First-principles data

ordered MnCo<sub>2</sub>In<sub>2.5</sub>Ga<sub>0.5</sub> in #139
functional: r²SCAN
remark: doubtful
cell volume per atom: 15.6 Å³ per atom

Li2TaNbRu2Ge2 in P-4m2
functional: r²SCAN
cell volume per atom: 14.1 Å³ per atom

strontium copper silver fluoride Sr<sub>2</sub>CuAgF<sub>8</sub> in #69
functional: HSE
cell volume per atom: 15.1 Å³ per atom

TaNbSi3C5 in P3m1, +1% uniaxial strain along [1-100]
functional: BEEF-vdW
cell volume per atom: 12.1 Å³ per atom

intermetallic HfPd<sub>2</sub>Au<sub>4</sub> in #12
functional: r²SCAN
cell volume per atom: 18.2 Å³ per atom

scandium aluminum oxide Sc<sub>3</sub>AlO in #221
functional: DFT-LDA
cell volume per atom: 15.8 Å³ per atom

Sr3Ta2O8 in Pc
functional: HSE
cell volume per atom: 15.4 Å³ per atom

tantalum molybdenum vanadium carbide Ta<sub>3</sub>MoV<sub>2</sub>C<sub>6</sub> in #99
functional: r²SCAN
cell volume per atom: 10.4 Å³ per atom

intermetallic Ba<sub>2</sub>Ni in #186
functional: r2SCAN+rVV10
cell volume per atom: 41.5 Å³ per atom

silver zinc iodide AgZn<sub>2</sub>I<sub>5</sub> in #1, at 1.5 GPa
functional: PBEsol+D3
cell volume per atom: 29.8 Å³ per atom

Al<sub>2</sub>HgO<sub>7</sub>Sb<sub>2</sub> in #155
functional: r²SCAN
cell volume per atom: 15.1 Å³ per atom

intermetallic Ba<sub>2</sub>Ag<sub>4</sub>Zn<sub>3</sub>Al in #115
functional: r²SCAN
cell volume per atom: 23.3 Å³ per atom

intermetallic AcSn<sub>5</sub> in #191
functional: r²SCAN
cell volume per atom: 29.0 Å³ per atom

MgMn6Nb4O18 in P3
functional: r2SCAN+U
cell volume per atom: 11.8 Å³ per atom

C<sub>10</sub>H<sub>10</sub>CaO<sub>8</sub>S<sub>2</sub> in #2
functional: r2SCAN+rVV10
cell volume per atom: 10.8 Å³ per atom

indium gallium arsenide In<sub>2</sub>GaAs<sub>3</sub> in #12, -2% biaxial strain in the (001) plane
functional: SevenNet-0 (machine-learned potential)
remark: doubtful: this method may have relaxed the cell to another structure than the given one
cell volume per atom: 23.0 Å³ per atom

Cu2NiZrO4 in P2/m
functional: revPBE0
cell volume per atom: 12.7 Å³ per atom

AsBSi<sub>2</sub> in #122, -0.75% biaxial strain in the (001) plane
functional: r²SCAN
cell volume per atom: 16.1 Å³ per atom

HfZrC2 in R-3m
functional: r²SCAN
cell volume per atom: 12.8 Å³ per atom

potassium actinium iridium oxide K<sub>2</sub>Ac<sub>2</sub>IrO<sub>7</sub> in #167
functional: r²SCAN
cell volume per atom: 15.8 Å³ per atom

intermetallic ZrIr<sub>2</sub>Zn in #225
functional: SOGGA
cell volume per atom: 15.3 Å³ per atom

M'-fergusonite erbium tantalate
functional: r²SCAN
cell volume per atom: 12.0 Å³ per atom
experimental value: volume = 12.17 Å³/atom (diffraction)

cesium potassium copper fluoride CsK<sub>2</sub>Cu<sub>2</sub>F<sub>7</sub> in #139
functional: r2SCAN+U
cell volume per atom: 15.3 Å³ per atom

Ba2Ge4Te3Se7 in Ima2
functional: r2SCAN+rVV10
cell volume per atom: 31.2 Å³ per atom